Calculated properties

formula, space group, system, theory, remark, result, lab value
Ga2PtRhY2, Pmn21, -, PBE, -, bulk modulus 111 GPa, -
AlO2H, Pnnm, -, PBE, -, density 3.51 g/cm³; energy above competing phases 49 meV/atom; cohesive energy 5.22 eV/atom, "AlO2H (diaspore, Pnma): density = 3.36 g/cm³"
Mn2RbI5, C2, -, r2SCAN, -, volume 44.0 Å³ per atom, -
Ca5Ge3H, I4/mcm, -, PBE, -, density 3.19 g/cm³; energy above competing phases -9 meV/atom; cohesive energy 3.19 eV/atom; states at Fermi level 0.76 per eV per atom, -
SO3 (sulphur trioxide), P21/c, -, "r2SCAN, of the electrons alone", -, birefringence 0.116; refractive index 1.558, -
ordered Sn0.5Si0.5Se2, Fmm2, -, PBEsol, -, calculated band gap 0.92 eV, -
TaZnNa2O4, P-6m2, -, PBEsol, -, density of states within about 0.4 eV of the Fermi level 0.122 states/eV per atom, -
Al9Rh2Ba, P6/mmm, -, r2SCAN, -, resistivity at 300 K of a square wire 8 nm wide in r2SCAN 30.3 μΩ cm, -
Na2Ge2Si2O7, P-3, -, r2SCAN+rVV10, -, volume 12.9 Å³ per atom, -
zinc-blende CdTe, F-43m, at 1 GPa, PBE0, -, calculated band gap 2.17 eV, "CdTe (cubic, F-43m) at ambient pressure: band gap = 1.45 eV"
GdV6Sn4, R-3m, -, r2SCAN, -, formation energy -0.25 eV per atom, -
Pd7Mn3O20, P2/m, -, r2SCAN+U, the magnetic order is undecided, largest atomic moment 2.74 μB; magnetisation 0.31 T; lead of parallel spins over the best other order 0.0 meV per magnetic atom, -
MnLi3N2, I-42d, -, r2SCAN, -, formation energy -0.57 eV per atom, -
PbTiO3 (PTO), Amm2, -, HSE06, -, calculated least direct gap 3.71 eV; density 8.00 g/cm³; energy above competing phases 24 meV/atom, "PbTiO3 (tetragonal, P4mm): density = 7.999 g/cm³ (single crystal)"
YMgNi, Cmcm, -, "r2SCAN, from the optical spectrum", -, plasma energy of the free electrons 4.35 eV, -
SnSi5C6, P3m1, -, PBE+D3, -, hole mass (harmonic mean over directions) 0.618 m_e, -
TaHg3OF5, P1, -, HSE06, -, calculated band gap 3.14 eV, -
Zr2CTe, P63/mmc, -, PBEsol, -, phonon-limited resistivity at 300 K along the best direction 13.51 μΩ cm; ratio of the highest to the lowest resistivity by direction 1.36; phonon-limited resistivity at 77 K by Ziman's formula 1.47 μΩ cm; rise of the phonon-limited resistivity with temperature at 300 K 0.43 % per K; Drude lifetime of the electrons at 300 K 28.9 fs; plasma energy in PBEsol 3.38 eV, -
C2NS2Br3, P-1, -, r2SCAN+D4, -, density 3.01 g/cm³; energy above competing phases 246 meV/atom, -
In6Te2Se7, P31m, -, PBE, -, formation energy -0.46 eV per atom, -
Al2PAs, P-4m2, -, r2SCAN, -, calculated smallest direct gap 1.783 eV, -
CsVCl3 (cesium vanadium trichloride), P63/mmc, -, r2SCAN+U, -, formation energy -1.96 eV per atom, -
cubic perovskite cesium cadmium fluoride, Pm-3m, -1% biaxial strain in the (001) plane, PBEsol, doubtful, hole mass (harmonic mean over directions) 0.927 m_e, -
CoMnCaSi2, P4/nmm, -, r2SCAN, -, density 4.38 g/cm³; energy above competing phases 22 meV/atom; cohesive energy 4.37 eV/atom; states at Fermi level 0.37 per eV per atom, -
Al2AsSb, R3m, "+2.4% biaxial strain in the (10-10) plane, other dimensions held", MACE-MPA-0+D3(BJ) (machine-learned potential), -, lowest optical phonon at the zone centre (negative if imaginary) 61.37 cm⁻¹, -
zinc-blende ZnSe, F-43m, "-2.4% biaxial strain in the (001) plane, other dimensions held", GW (G0W0 from PBE), -, calculated smallest direct gap 2.599 eV, unstrained ZnSe (F-43m): band gap = 2.8 eV (bulk)
B2 AuMg, Pm-3m, -, PBEsol, -, "density of states within about 0.2 eV of the Fermi level 0.272 states/eV per atom; mean Fermi velocity 13.03 10⁵ m/s; Drude plasma energy (mean over directions) 8.812 eV; resistivity times mean free path, ρλ (mean over directions) 8.780 10⁻¹⁶ Ω m²", -
Li7N2Br, Amm2, -, r2SCAN+rVV10, -, density 2.05 g/cm³; cohesive energy 2.89 eV/atom, -
Os3Lu8O12F24, P-4m2, -, "HSE06, on the structure from r2SCAN", -, electronic permittivity in HSE06 2.19, -
NaMnVO4, Cc, -, r2SCAN+U, -, largest atomic moment 4.07 μB; magnetisation 0.00 T; lead of parallel spins over the best other order -10 meV per magnetic atom, -
alpha-quartz silica, -, -0.5% biaxial strain in the (0001) plane, WC, -, volume 12.2 Å³ per atom, "unstrained SiO2 (P3221): volume = 12.56 Å³/atom (298 K, diffraction)"
Y3LiSiSe6S, P21, -, r2SCAN+rVV10, -, density 5.02 g/cm³; energy above competing phases 1 meV/atom; cohesive energy 4.96 eV/atom, -